First-principles data

LaYSe2 (R-3m); DFT (r2SCAN); bulk modulus B0 78 GPa
ordered Hf0.5Zr0.5N (#160); PET-OMat-S (machine-learned potential); bulk modulus B0 180 GPa
AgCuSi (#194); PET-MAD-S 1.6 (machine-learned potential); bulk modulus B0 108 GPa
xenotime yttrium(III) phosphate; DFT-PBEsol; bulk modulus B0 147 GPa [experimental value: bulk modulus = 149 GPa (zircon, 300 K, synchrotron powder XRD)]
Cd4La3Mg4 (#166); DFT (r2SCAN); bulk modulus B0 44 GPa
BrFPb (#129); PET-OMAD-S (machine-learned potential); bulk modulus B0 43 GPa
B6V2Zr (#191); DFT-PBE; bulk modulus B0 266 GPa
rock-salt thallium monochloride; r2SCAN+rVV10; bulk modulus B0 25 GPa [experimental value: TlCl (cubic, Pm-3m): bulk modulus = 23.6 GPa (single crystal, 293 K, from single-crystal elastic constants)]
antifluorite dilithium sulfide (#225), (111) biaxial strain, ε = +2.4%; DFT-PBEsol; bulk modulus B0 36 GPa [experimental value: unstrained Li2S (Fm-3m): bulk modulus = 41 GPa]
ordered Sn0.5Si0.5O2 (#82); PET-OMAD-S (machine-learned potential); bulk modulus B0 20 GPa
AgCl2Na (#123); DFT-PBEsol; bulk modulus B0 41 GPa
BaLi5 (#191); DFT-PBE; bulk modulus B0 12 GPa
BiCuSr (#194); DFT (r2SCAN); bulk modulus B0 46 GPa
Mn2Ga3 (P4/m); DFT (r2SCAN); bulk modulus B0 90 GPa
GaSb (gallium(III) antimonide), at p = 0.5 GPa; DFT-PBEsol; bulk modulus B0 54 GPa [experimental value: GaSb (zincblende, F-43m) at ambient pressure: bulk modulus = 57 GPa]
chalcopyrite silver indium ditelluride; DFT-PBEsol; bulk modulus B0 45 GPa [experimental value: bulk modulus = 34.01 GPa (powder)]